DFT results

Compound	Space group	Case	measured	Theory	Remark	Result
PdThTe$_{2}$	P3m1	-	-	r2SCAN+rVV10	-	nearest-neighbour Pd–Te distance 2.81 angstrom; nearest-neighbour Pd–Th distance 2.93 angstrom
alpha-LiGaO$_{2}$	-	-	LiGaO2 (Pna21): band gap = 5.6 eV (powder, optical band gap)	an optimally tuned hybrid with spin-orbit coupling	-	computed band-gap energy 7.04 eV
MnPt3	I4/mmm	-	-	PBEsol	-	plasma energy of the carriers of each spin 2.6 eV; DOS at E$_{F}$ per spin channel 0.40 per eV per atom; EPC constant λ (each spin) 0.27; spin-resolved λ$_{tr}$ (either spin channel) 0.27
TlInCdGeSe$_{4}$	I222	-	-	LDA	doubtful: it includes the strain energy of another functional's geometry	ΔH$_{f}$ -0.31 eV per atom
InAgZn	P$\bar{6}$m2	-	-	PBEsol	-	electronic density of states near the Fermi level (within about 0.2 eV) 0.279 states/eV per atom; ⟨v$_{F}$⟩ 11.65 10⁵ m/s; elastic constant C$_{11}$ 115.3 GPa; elastic constant C$_{12}$ 77.87 GPa; elastic constant C$_{13}$ 47.51 GPa; elastic constant C$_{33}$ 77.08 GPa
Li2SiO3	Cc	-	Li2SiO3 (orthorhombic, Cmc21): formation enthalpy = -1649.5 kJ/mol (298.15 K)	LDA	doubtful: it includes the strain energy of another functional's geometry	ΔH$_{f}$ -2.74 eV per atom
Pd$_{3}$VS$_{4}$	P$\bar{4}$3m	-	-	r²SCAN	-	electric field gradient V$_{zz}$ at V 0.00 ×10²¹ V/m²; electric field gradient V$_{zz}$ at S -8.94 ×10²¹ V/m²; EFG asymmetry parameter η at the S site 0.00; S quadrupolar coupling constant C$_{Q}$ (absolute value) 15.0 MHz; highest pure quadrupole resonance frequency of sulfur 7.50 MHz
C$_{20}$H$_{14}$Br$_{2}$	P2$_{1}$/c	-	-	r2SCAN+rVV10	-	mean Bader atomic volume of carbon 10.1 Å³; mean Bader atomic volume of hydrogen 6.4 Å³; mean Bader atomic volume of bromine 35.9 Å³
Ba4Au2In	Cmmm	-	-	r²SCAN	-	bare intraband plasma frequency ħω_p 2.84 eV; lowest bare plasma energy over all polarisations 2.50 eV; lowest volume plasmon energy E$_{p}$ 8.64 eV; localized surface plasmon resonance quality factor −ε$_{1}$/ε$_{2}$ at 633 nm 0.63; solar absorptance α$_{s}$ (opaque) 47 %; daylight transmission at 10 nm thickness 52 %
SnSbBS$_{4}$	P2$_{1}$	-	-	r2SCAN+rVV10	-	rigidity modulus 12.7 GPa; Young's modulus (Y) 31.7 GPa; Poisson's coefficient ν 0.25; mass density 3.85 g/cm3; incompressibility K 18.9 GPa; A^U 4.4
Pu$_{4}$PS$_{3}$	I4/mmm	-	-	HSE06	-	computed band-gap energy 0.00 eV
Sr$_{2}$Rh$_{2}$Zn$_{15}$	R$\bar{3}$m	-	-	r²SCAN	-	plasma frequency 3.71 eV; RMS Fermi velocity 4.72 ×10⁵ m/s; bulk resistivity × electron mean free path 18.1 ×10⁻¹⁶ Ω m²; minimum plasma energy ħω_p 3.41 eV; highest plasma frequency ω$_{p}$ in any direction 4.24 eV; resistivity × MFP along the best axis 14.1 ×10⁻¹⁶ Ω m²
SrPd$_{4}$Ag$_{8}$	I4/mmm	-	-	r²SCAN	-	Fermi-level DOS projected onto Sr 4d orbitals (per eV per Sr atom) 0.24; Fermi-level DOS projected onto Pd 4d orbitals (per eV per Pd atom) 0.24; Fermi-level DOS projected onto Ag 4d orbitals (per eV per Ag atom) 0.041
Hf$_{6}$NiRh$_{5}$	Immm	-	-	r²SCAN	-	CIE L* 70; CIELAB a* 8; b* value 10; chroma in the CIE L*a*b* colour space 13
InBP$_{2}$	Pmc2$_{1}$	-	-	MS1	-	harmonic mean of the directional hole effective masses 0.319 mₑ
CaTaO$_{2}$N	Pmc2$_{1}$	electrons	-	HSE06 with spin–orbit coupling	-	largest ratio of power factor to scattering time at 300 K with a thermopower of at least 100 μV/K in magnitude 4.5 ×10¹⁰ W/(m K² s)
Mg$_{5}$InSn$_{3}$	P6$_{3}$/mcm	-	-	r²SCAN	-	bare intraband plasma frequency ħω_p 4.88 eV; lowest bare plasma energy over all polarisations 4.17 eV; lowest volume plasmon energy E$_{p}$ 12.60 eV; localized surface plasmon resonance quality factor −ε$_{1}$/ε$_{2}$ at 633 nm 0.93; solar absorptance α$_{s}$ (opaque) 21 %; daylight transmission at 10 nm thickness 14 %
Ti$_{2}$Rh$_{6}$B	Fm$\bar{3}$m	-	-	r²SCAN	-	volume 13.4 Å^3/atom
ferroelectric NaNO$_{2}$	-	-	optical gap = 3.22 eV (77 K, optical absorption onset)	HSE06@PBE	-	computed minimum vertical band gap 4.577 eV
CsCrGeTe$_{3}$	P2$_{1}$/m	-	-	r2SCAN+rVV10	-	electric field gradient V$_{zz}$ at Cs -7.07 ×10²¹ V/m²; EFG asymmetry parameter η at the Cs site 0.75; Cs quadrupolar coupling constant C$_{Q}$ (absolute value) 0.586 MHz; highest pure quadrupole resonance frequency of cesium 0.118 MHz; electric field gradient V$_{zz}$ at Cr 0.66 ×10²¹ V/m²; EFG asymmetry parameter η at the Cr site 0.71
Ti$_{2}$AlC on top of gallium antimonide (110)	-	-	-	r²SCAN	-	γ$_{int}$ -0.04 J/m²
NbFe$_{2}$Ni$_{8}$	C2/m	-	-	r²SCAN	-	Fermi-level DOS projected onto Nb 4d orbitals (per eV per Nb atom) 0.80; Fermi-level DOS projected onto Fe 3d orbitals (per eV per Fe atom) 0.57; Fermi-level DOS projected onto Ni 3d orbitals (per eV per Ni atom) 0.74
Ca$_{2}$MnTaO$_{6}$	P2$_{1}$/m	-	-	HSE06	-	max. abs. magnetic moment per Mn atom (within atomic spheres) 3.37 Bohr magnetons
Mg$_{6}$ZrO$_{8}$	Fm$\bar{3}$m	Zr-on-Mg antisite (Zr$_\text{Mg}$)	-	HSE06	The perfect crystal gains by a distortion that a defect or a carrier set off in another calculation, so it is probably unstable at 0 K, and these numbers are for the undistorted form	trap level E$_{t}$ − E$_{v}$ (2+/+) 4.54 eV; trap depth E$_{c}$ − E$_{t}$ (2+/+) 1.67 eV; trap level E$_{t}$ − E$_{v}$ (+/0) 4.90 eV; trap depth E$_{c}$ − E$_{t}$ (+/0) 1.31 eV; trap level E$_{t}$ − E$_{v}$ (0/-) 5.49 eV; trap depth E$_{c}$ − E$_{t}$ (0/-) 0.73 eV
CrCoRh$_{4}$Ga$_{2}$	P4/mmm	-	-	r²SCAN	-	K$_{0}$ 215 GPa
SrGa$_{2}$Al	Pnma	-	-	r²SCAN	-	bare intraband plasma frequency ħω_p 3.25 eV; lowest bare plasma energy over all polarisations 1.93 eV; lowest volume plasmon energy E$_{p}$ 12.67 eV; solar absorptance α$_{s}$ (opaque) 46 %; daylight transmission at 10 nm thickness 17 %; width of the energy range where the principal components of Re ε differ in sign 0.19 eV
Y$_{8}$RhAu$_{2}$	C2/m	-	-	r²SCAN	-	magnetic moment 0.10 μ_B/atom
Hf$_{2}$Co$_{2}$Al	Cmmm	-	-	r²SCAN	-	ρλ along the worst axis 49.9 ×10⁻¹⁶ Ω m²
Ho$_{0.7}$Si$_{0.3}$O$_{1.65}$ on 4H-SiC	-	-	-	r2SCAN with hybrid band edges	a learned potential made the glass; this method failed a lab check: barrier for electrons; 4f levels left out	conduction band offset (barrier for electrons) 1.039 eV
Ba$_{3}$Mg$_{2}$In$_{7}$	R$\bar{3}$m	-	-	r²SCAN	-	interband ε$_{2}$ at 0.5 eV 71; interband ε$_{2}$ at 0.75 eV 56; interband ε$_{2}$ at 1 eV 42; interband ε$_{2}$ at 1.25 eV 36; interband ε$_{2}$ at 1.5 eV 30; interband ε$_{2}$ at 2 eV 19
NaSrB$_{2}$S$_{4}$	I4/mcm	-	-	r²SCAN	-	volume 20.6 Å^3/atom
Ca$_{2}$As$_{2}$O$_{7}$	P$\bar{1}$	-	-	r²SCAN	-	electron effective mass 0.50 mₑ